1. Zn(OH)I in No. 9: r2SCAN+rVV10 ε_s 6.3
2. Cu2Al3 in P-3m1: r2SCAN ρ_ph(300 K) along the best-conducting direction (r2SCAN) 6.19 μΩ-cm, r2SCAN electrical resistivity anisotropy ratio (max/min) 1.23, phonon contribution to the resistivity at 77 K (Ziman formula, r2SCAN meta-GGA) 0.80 μΩ-cm, phonon-limited (1/ρ)(dρ/dT) at room temperature from r2SCAN 0.388 % per K, electron transport lifetime τ_tr at room temperature (Drude model, r2SCAN) 19.3 fs, Drude plasma frequency calculated with r2SCAN 6.20 eV
3. PtCuGa in No. 62: r2SCAN theoretical density 13.21 g/cm3, E_coh per atom 4.58 eV/atom, electronic density of states at the Fermi level N(E_F) 0.30 per eV per atom
4. Pt2MnGa in I4/mmm: r2SCAN theoretical density 14.60 g/cm3, E_coh per atom 5.06 eV/atom, electronic density of states at the Fermi level N(E_F) 0.28 per eV per atom
5. AuPd₂InSn₂ in No. 164: r2SCAN electronic density of states near the Fermi level (within about 0.2 eV) 0.356 states/eV per atom, ħω_p (directional average) 7.065 eV, free-carrier plasma energy in the ab plane 7.198 eV, ω_p ∥ c 6.790 eV, direction-averaged ρλ 9.996 10⁻¹⁶ Ω m², basal-plane ρλ 9.652 10⁻¹⁶ Ω m²
6. Si₃H, neutral V(Si) (site 3 of 3) in a sheet, 32 atoms/cell: PBEsol thickness excluding van der Waals radii 10.03 Å, mean outward NN displacement Δr around the defect -0.420 Å, maximum host-atom displacement 1.164 Å
7. Ti₂PtAu in No. 123, neutral Hᵢ, 32-atom supercell, referenced to the pure elements: PET-OMat-S (machine-learned potential) formation energy -0.05 eV
8. rhombohedral Sb in R-3m, at 0.5 GPa: PBEsol cell volume per atom 29.5 A^3/atom; vs expt.: Sb (R-3m) at ambient pressure: volume 29.96 Å³/atom (4 K, diffraction)
9. CuHFCl in No. 160, freestanding sheet, 2-layer: PBE+D3(BJ) (remark: doubtful) cleavage energy 0.80 J/m2
10. SbSiSeS₂ in No. 2: rev-vdW-DF2 theoretical density 3.99 g/cm3, energy above the lowest-energy combination of other phases 93 meV per atom
11. RbBe2CN3 in Cmcm: r2SCAN+rVV10 formation energy -0.83 eV/atom
12. ScAlN₂ in No. 115: WC calculated electronic band gap 2.03 eV
13. Lu₂Ir₂Al in No. 71: r2SCAN+rVV10 net spin moment 0.00 μB per atom
14. Ga₂YN₃ in No. 119: PET-OMAD-S (machine-learned potential) cell volume per atom 13.3 A^3/atom
15. Sr₂InTaO₆ in No. 87, fixed Sr₂GaTaO₆ cell: PBEsol calculated smallest direct gap 4.768 eV; vs expt.: unstrained Sr2InTaO6 (P21/c): band gap 3.84 eV (powder, diffuse reflectance)
16. BaPbSn2O6 in Amm2: r2SCAN lowest Γ-point phonon frequency excluding acoustic modes (imaginary reported as negative) -26.69 cm⁻¹
17. CaZnO2 in I41/amd: rigid-ion Morse (force field) lowest Γ-point phonon frequency excluding acoustic modes (imaginary reported as negative) -151.3 cm⁻¹
18. IrCuAl2 in P4/mmm: PBEsol lowest Γ-point phonon frequency excluding acoustic modes (imaginary reported as negative) 55.10 cm⁻¹
19. CsCdBr3 in P63/mmc, (10-10) surface, 13.2 Å film: PBE surface EA 2.81 eV
20. Si₂ON₂ (disilicon dinitride oxide) in No. 36: GW (G0W0@r2SCAN) calculated electronic band gap 7.63 eV
21. GaAlN₂ in No. 156: optB88-vdW electron effective mass 0.23 m0
22. Al₃AsSb₂ in No. 156: LAK electron effective mass 0.14 m0
23. rock-salt CaSe in Fm-3m, +3% uniaxial strain along [001], other dimensions held: GW (G0W0@PBE) calculated electronic band gap 3.67 eV; vs expt.: unstrained CaSe (Fm-3m): band gap 3.85 eV
24. Pa₂Pd₃Ge₄ in No. 2: r2SCAN cell volume per atom 18.9 A^3/atom
25. BeCdSSe in No. 156, (0001) plane strained biaxially by -2.4%: PBEsol lowest Γ-point phonon frequency excluding acoustic modes (imaginary reported as negative) 70.13 cm⁻¹, κ_ph ∥ c at room temperature 2.975 W/(m·K)
26. MgZn₂O₃ in No. 164, temperature: 300, carriers: electrons, doping: 19: r2SCAN electron deformation potential 6.8 eV, ε_∞ (AMSET input) 4.0, relative permittivity ε_r (static, AMSET input) 18.2, effective polar-optical-phonon (POP) energy 69 meV, longitudinal (P-wave) modulus fed into AMSET 298 GPa
27. Li₃Al₃SiCl₁₆ in No. 218: r2SCAN largest squared coupling factor of the longitudinal thickness mode 0.5 %, maximum longitudinal piezoelectric coefficient d_33 4.7 pC/N, maximum longitudinal piezoelectric stress coefficient 0.05 C/m², largest thin-film transverse piezoelectric coefficient e31,f 0.04 C/m², largest g_33 over all crystal orientations 149.2 mV m/N, maximum energy harvesting figure of merit e31,f²/ε 0.1 GPa
28. rock-salt potassium hydride: PET-OMAD-S (machine-learned potential) (remark: without LO-TO splitting) top zone-centre optical mode 442 cm⁻¹
29. CuPt in No. 123: PET-OMAD-S (machine-learned potential) Voigt–Reuss–Hill shear modulus 62.52 GPa, Young's modulus (Voigt–Reuss–Hill average) 169.7 GPa, maximum zone-centre vibrational frequency of the computational cell 231.1 cm⁻¹, ν_VRH 0.357, polycrystalline longitudinal sound velocity 4.166 km/s, polycrystalline shear wave velocity 1.963 km/s
30. Mo2GaC MAX phase in P63/mmc, under +1.2% of biaxial strain in the (0001) plane (on the ordered crystal's own axes): LDA electronic density of states near the Fermi level (within about 0.4 eV) 0.567 states/eV per atom
31. TaMoSe₄ in No. 8, freestanding sheet, 2-layer: rVV10 cleavage energy 0.51 J/m2
32. KPt₂Al₂ in No. 139: r2SCAN+rVV10 formation energy -0.65 eV/atom